| compound | space group | system | experiment | method | remark | result |
|---|---|---|---|---|---|---|
| monoclinic Ta2Ti4SnPb | C2 | - | - | DFT (r2SCAN) | - | formation enthalpy -0.13 eV/atom |
| rhombohedral TbZnPO | R-3m | - | - | DFT (r2SCAN) | - | effective hole mass parallel to the ab plane 0.33 m_0; m_h* along c 4.2 m_0 |
| (10-10)-oriented C40 niobium digermanide surface | - | terminated by a half layer of Nb, with 2 Ge beneath | - | DFT (r2SCAN) | - | electron work function 4.11 eV |
| Sc3Ru2Co | Cmmm | - | - | DFT (PBEsol) | - | computed band gap E_g 0.00 eV |
| MgBeSn2P4 | I-4 | - | - | r²SCAN + SOC | - | undoped electrical conductivity over relaxation time at 900 K 0.0015 ×10¹⁸ per Ω m s |
| rhombohedral Sr2PbUS6 | R3 | - | - | DFT (r2SCAN) | - | r2SCAN-calculated gap in the absence of spin-orbit effects 0.66 eV |
| tetragonal AgMg2InSe4 | I-42m | - | - | GW (G₀W₀@r²SCAN) | - | computed band gap E_g 2.63 eV |
| triclinic NbPd4Cu2 | P1 | - | - | DFT (r2SCAN) | - | average Bader charge of Nb 1.45 e; average Bader charge of Pd -0.39 e; average Bader charge of Cu 0.06 e |
| orthorhombic ZrTiGe4 | Amm2 | - | - | PET-MAD-S 1.6 (machine-learned potential) | - | formation enthalpy -0.51 eV/atom |
| orthorhombic HfSnO4 | Cmmm | valence-band holes | - | HSE06 + SOC | - | S at carrier concentration 1e+18 cm⁻³ and T = 300 K 562 μV K⁻¹; S at carrier concentration 1e+19 cm⁻³ and T = 300 K 365 μV K⁻¹; S at carrier concentration 1e+20 cm⁻³ and T = 300 K 178 μV K⁻¹; S at carrier concentration 1e+21 cm⁻³ and T = 300 K 55 μV K⁻¹ |
| (100)-oriented tetragonal BaPd2Ag4 surface | I4/mmm | 7.0 Å thin film | - | SG4 | doubtful: it includes the strain energy of another functional's geometry | surface energy γ 0.93 J/m^2 |
| orthorhombic LaBO3 (lanthanum borate) | Pnma | - | refractive index = 1.8 (powder, at 589 nm, least principal value, grain immersion in white light) | r²SCAN shifted to the HSE06 gap | - | long-wavelength refractive index 1.83; high-frequency dielectric constant 3.35; n(589 nm) 1.85; optical birefringence (λ → ∞) 0.070; refractive-index anisotropy at 589 nm 0.074; Abbe number 57 |
| orthorhombic Ca3MgTe4 | Cmmm | - | - | r²SCAN+rVV10 | - | computed dE_g^dir/d ln V 2.86 eV; bulk modulus −V(∂P/∂V) 43.8 GPa |
| monoclinic Sr2Ir2Sn | C2/c | - | - | DFT (r2SCAN) | - | ρλ product along the least favorable axis 122 ×10⁻¹⁶ Ω m² |
| tetragonal CaZrPt2 | P4/mmm | - | - | DFT (r2SCAN) | - | average Bader volume per Ca atom 13.6 Å³; average Bader volume per Zr atom 12.6 Å³; average Bader volume per Pt atom 27.6 Å³ |
| CoCr2SeS3 | Imm2 | - | - | DFT (r2SCAN) | - | S 3p orbital occupancy per atom 4.8; centre of gravity of the occupied S 3p states with respect to the top of the valence band -3.50 eV |